formula & symmetry & case & functional & remark & computed band-gap energy [eV] & expt. \\
\hline
Ge1 S3 Sr2 & C2/c & using the Sr$_2$SnS$_3$ cell parameters & DD-r²SCANH & - & 3.65 & - \\
C2 O6 Sn1 & R$\bar{3}$ & - & DFT-HSE06 & - & 5.07 & - \\
O6 P2 Pd1 & Pmna & - & DFT-HSE06 & - & 3.97 & - \\
Pt3 S3 Se5 V1 & P3m1 & - & MS0 & - & 0.00 & - \\
Ta12Nb12In7C12 & R3m & - & DFT-r2SCAN & - & 0.00 & - \\
Au2 Si2 Sm1 & I4/mmm & - & HSE12s & - & 0.00 & - \\
As1 K1 Na2 O4 & Pmn2$_1$ & - & DFT-HSE06 & - & 5.45 & - \\
Al1 As3 Ga3 P1 & Pmm2 & uniaxially strained by -3% along [100] & r²SCANh & - & 1.68 & - \\
Li2 O4 Sn1 Yb1 & Imm2 & - & DFT-HSE06 & - & 0.00 & - \\
CaCd3(CO3)4 & R32 & - & DFT-HSE06 & - & 5.06 & - \\
Al2 Li2 Se1 Te3 & C2 & - & DFT-HSE06 & - & 3.13 & - \\
C40 CrSi$_2$ & P6$_2$22 & -2% (0001) biaxial strain & rSCAN & - & 0.58 & unstrained CrSi2 (hexagonal C40, P6222): band gap 0.4 eV (quoted from earlier experiments) \\
wolframite-type ScNbO4 & P2/c & - & DFT-HSE06 & - & 5.14 & band gap 4.8 eV (monoclinic wolframite-type, powder, UV-vis diffuse reflectance) \\
Hg0.114Zn0.886Se & F-43m & random alloy & DFT-HSE06 & - & 2.05 & - \\
Mn3 Ni4 Zr2 & C2/m & - & DFT-r2SCAN & - & 0.00 & - \\
Bi2 O6 Sr1 & P$\bar{3}$1m & - & DFT-HSE06 & - & 2.77 & optical gap 2.0 eV (diffuse reflectance) \\
S5 V2 & Fdd2 & - & DFT-HSE06 & - & 1.93 & - \\
Au1 F1 Ra1 Se1 & P4/nmm & -1.5% (110) biaxial strain & DFT-r2SCAN & - & 0.58 & - \\
Al2 Cu1 Ir1 W2 & F222 & - & WC & - & 0.00 & - \\
zinc-blende AlN & - & - & DFT-r2SCAN & - & 3.94 & band gap 5.4 eV (zincblende, 298 K) \\
LiAuH2 & R-3m & +3% uniaxial strain along [0001], other dimensions held & DFT-PBEsol & doubtful: the gap is so narrow that the bands may be crossed or inverted & 0.05 & - \\
C2 Mg1 & P4$_2$/mnm & +1.6% (001) biaxial strain, out-of-plane dimension fixed & DFT-HSE06 & - & 3.88 & - \\
C$_{10}$H$_{22}$Cl$_2$CuN$_2$ & C2 & - & DFT-HSE06 & - & 3.02 & - \\
LiAcO2 & Cmcm & - & DFT-HSE06 & - & 4.02 & - \\
As3 Ga4 P1 & P$\bar{4}$m2 & using the Al$_4$PAs$_3$ cell parameters & revM06 & - & 2.97 & As3 Ga4 P1 (alloy, F-43m): band gap 1.72 eV (film, photoluminescence) \\
Au1 In1 Zr1 & F$\bar{4}$3m & - & DFT-HSE06 & - & 0.68 & - \\
Sn2 Sr3 Zn2 & Immm & - & DFT-r2SCAN & - & 0.00 & - \\
Au1 V15 & Pmmm & - & DFT-r2SCAN & - & 0.00 & - \\
Ge2 O7 Pu1 Yb1 & C2 & - & DFT-HSE06 & - & 1.79 & - \\
Ge1 Pd1 S3 & C2/m & - & DFT-HSE06 & - & 2.23 & - \\
La1 Ni3 Zn2 & - & (110) slab, ca. 12 Å thick, in the ordered crystal's own setting, outermost Ni sites occupied by Pt & DFT-r2SCAN & - & 0.00 & - \\
F11 Y1 Zr2 & Ibam & - & DFT-HSE06 & - & 8.20 & - \\